rhombohedral Mg3InAlS6 [R3m]; PET-OMat-S+D3(BJ) (machine-learned potential); volume: 21.6 Å³ per atom
triclinic C24H30N8NiO12 [P-1]; r2SCAN+rVV10; volume: 8.9 Å³ per atom
rhombohedral Sc2GeS [R-3m]; PET-OMAD-S (machine-learned potential); volume: 18.7 Å³ per atom
wurtzite GaP [P63mc], +1.5% biaxial strain in the (11-20) plane; DFT-LDA; volume: 20.5 Å³ per atom [observed: unstrained GaP (F-43m): volume 20.24 Å³/atom (diffraction)]
monoclinic Pb2CdNpO6 [P21/c]; r2SCAN+U; volume: 15.3 Å³ per atom
rhombohedral Pt3STe5 [R3]; rVV10; volume: 25.4 Å³ per atom
monoclinic NaAuHfO3 [C2/m]; r2SCAN meta-GGA; volume: 13.8 Å³ per atom
tetragonal Ca2RhIr3As4 [P-4m2]; r2SCAN meta-GGA; volume: 18.0 Å³ per atom
orthorhombic MgCaZn3O5 [Imm2]; r2SCAN meta-GGA; volume: 12.8 Å³ per atom
orthorhombic Mg3Ta2N4 [Pmn21]; r2SCAN meta-GGA; volume: 11.5 Å³ per atom
LaIrSiC [P4/nmm]; OFR2; volume: 17.1 Å³ per atom
trigonal hafnium molybdate [P-3m1], biaxial ε_∥ = -2.4%, (0001) plane; r2SCAN+D3(BJ); volume: 16.0 Å³ per atom
tetragonal Mg2Sc2Hf [I4/mmm]; PET-MAD-S 1.6 (machine-learned potential); volume: 23.4 Å³ per atom
orthorhombic RbCuS4 [P212121]; r2SCAN meta-GGA; volume: 24.6 Å³ per atom
C28H22Cl4O4 [P-1]; r2SCAN+rVV10; volume: 9.8 Å³ per atom
NiRuTaO6 [Pmmm]; r2SCAN+U; volume: 10.9 Å³ per atom
rhombohedral hafnium disulfide [R-3m], at p = 0.5 GPa; vdW-DF2; volume: 24.4 Å³ per atom
rhombohedral RbAtF2 [R-3m]; r2SCAN meta-GGA; volume: 29.8 Å³ per atom
monoclinic NiMnO(BO3) [Pc]; r2SCAN+U; volume: 9.6 Å³ per atom
rhombohedral BaLi4Sb2 [R-3m]; MACE-MPA-0 (machine-learned potential); volume: 24.5 Å³ per atom
rhombohedral TlRhF6 [R-3]; r2SCAN+SOC; volume: 13.5 Å³ per atom
cubic BeAlB [F-43m]; r2SCAN meta-GGA; volume: 10.1 Å³ per atom
tetragonal MnNi15Zn4 [P4/mmm]; r2SCAN meta-GGA; volume: 11.0 Å³ per atom
orthorhombic Ba3As4 [Fdd2]; r2SCAN+rVV10; volume: 32.7 Å³ per atom